First-principles data

crystal & space group & system & method & remark & result & experiment \\
\hline
Sr$_3$RhAg & P2$_1$/c & - & DFT (r2SCAN) & - & mean atomic volume 33.2 A^3/atom & - \\
BaCuMgTe$_3$ & Cmcm & - & r²SCAN+rVV10 & - & nearest-neighbour Cu–Te distance 2.58 Å; nearest-neighbour Mg–Te distance 2.94 Å; nearest-neighbour Ba–Te distance 3.49 Å & - \\
film of Sc$_2$Te$_3$(001) (Fddd) on MgF$_2$(101) (P4$_2$/mnm) & - & - & r²SCAN+rVV10 with HSE06 band edges & - & VBO (Sc$_2$Te$_3$ − MgF$_2$) 6.42 eV; CBO (Sc$_2$Te$_3$ − MgF$_2$) -2.89 eV & - \\
trigonal diyttrium dioxide sulfide & - & conduction electrons & HSE06+SOC & - & maximum PF/τ at 600 K with a Seebeck coefficient of at least 100 μV/K in magnitude 22 ×10¹⁰ W/(m K² s) & - \\
La$_2$ZnSe$_4$ & P2$_1$/m & - & r²SCAN+rVV10 shifted to the HSE06 gap & - & calculated offset of the absorption onset above the band gap 1.50 eV; photon energy hν at the 10 per micron onset of direct absorption 2.79 eV; absorption coefficient at 589 nm from direct transitions 0.42 per μm; ideal PCE at 0.5 μm absorber thickness (direct transitions only) 6.1 % & - \\
GdY$_3$O$_6$ & C2 & - & hybrid DFT (HSE06) & - & optical dielectric constant 3.56; refr. index 1.89; refractive index anisotropy (Δn) 0.000; below-gap reflectance 0.094; electronic polarisability 16.6 Å³ per formula unit & - \\
amorphous Hf$_{0.62}$Zr$_{0.21}$Al$_{0.17}$O$_{1.92}$ & - & - & DFT (r2SCAN) & a learned potential made the glass & static dielectric constant 20.050 & - \\
Hf$_2$ZrGa$_4$ & I4/mmm & - & DFT (r2SCAN) & - & Zr quadrupolar coupling magnitude 47.5 MHz; highest Zr NQR frequency 14.2 MHz; Ga-site V$_{zz}$ -6.55 ×10²¹ V/m²; EFG asymmetry parameter η at the Ga site 0.70; Ga quadrupolar coupling magnitude 27.1 MHz; highest Ga NQR frequency 14.6 MHz & - \\
Y5In4Ga & P4/mmm & - & DFT (r2SCAN) & - & heat of formation -0.61 eV atom⁻¹ & - \\
Sc-Ni-Ir-Al compound Sc₂NiIrAl₄ & Amm2, no. 38 & - & DFT (r2SCAN) & - & average Bader volume of Sc 11.5 Å^3; average Bader volume of Ni 26.9 Å^3; average Bader volume of Ir 36.1 Å^3; average Bader volume of Al 11.5 Å^3 & - \\
erbium iron germanide ErFe₄Ge₂ & Pnnm, no. 58 & - & DFT (r2SCAN) & - & modulus of elasticity in shear 66.4 GPa; tensile modulus 169 GPa; lateral contraction ratio ν 0.27; mass density 8.57 g/cc; K 122 GPa; Ranganathan–Ostoja-Starzewski anisotropy index 0.74 & - \\
Y2Pd2Al & C2/c & - & DFT (r2SCAN) & - & heat of formation -0.89 eV atom⁻¹ & - \\
divanadium pentoxide (V$_2$O$_5$) & P4$_2$/m & - & hybrid DFT (HSE06) & - & calculated direct gap E$_g$^dir 2.81 eV & V2O5 (Pmmn): smallest direct gap 2.3 eV (powder, diffuse reflectance) \\
PtCuGa$_2$ & P$\bar{1}$ & - & DFT (r2SCAN) & - & plasma frequency 5.66 eV; Fermi-surface rms average of v$_F$ 8.39 ×10⁵ m/s; interconnect figure of merit ρλ 13.5 ×10⁻¹⁶ Ω m²; ħω_p,min 5.32 eV; max. plasma freq. 6.09 eV; ρ$_{0λ}$ along the best axis 12.1 ×10⁻¹⁶ Ω m² & - \\
SrCaSn$_4$ & F$\bar{4}$3m & - & DFT (r2SCAN) & - & Sr-site V$_{zz}$ 0.00 ×10²¹ V/m²; Ca-site V$_{zz}$ 0.00 ×10²¹ V/m²; Sn-site V$_{zz}$ 9.43 ×10²¹ V/m²; EFG asymmetry parameter η at the Sn site 0.00 & - \\
In4AsP3 & Amm2 & (001) surface, ending in half a plane of In over 2 P and, on the other side, ending in half a plane of In over AsP & r²SCAN+rVV10 & - & mean surface energy γ 1.02 J/m²; average tensile surface stress (τ$_{11}$ + τ$_{22}$)/2 0.3 N/m & - \\
IrPd$_2$Pt$_6$ & C2/m & - & DFT (r2SCAN) & - & mean atomic volume 15.1 A^3/atom & - \\
Ge$_{64}$O & P$\bar{4}$3m & - & DFT (r2SCAN) & - & density of states at the Fermi energy 0.19 per eV per atom & - \\
(101) K$_2$MgSiO$_4$ surface & Pca2$_1$ & - & DFT (r2SCAN) & - & surface formation energy 0.81 J/m² & - \\
As$_2$Se$_2$S & C2/m & F$_\text{S}$, in the growth regime where the defect forms most readily & r²SCAN+rVV10 with HSE06 band edges & - & formation energy with the Fermi level at midgap 0.48 eV & - \\
NiAu$_2$Sn$_4$ & R$\bar{3}$m & - & DFT-PBEsol & - & heat of formation -0.19 eV atom⁻¹ & - \\
CaCoPdGe$_2$ & I$\bar{4}$m2 & - & DFT (r2SCAN) & - & heat of formation -0.55 eV atom⁻¹ & - \\
beta-anhydrous oxalic acid & - & at a pressure of 1 GPa & G0W0+BSE & - & binding energy of the first direct exciton 2.908 eV; lowest dipole-allowed exciton energy 6.211 eV; BSE refractive index at 589 nm 1.604 & - \\
NaMgSbO$_4$ & Pbcn & - & DFT (r2SCAN) & - & bulk modulus 118 GPa & - \\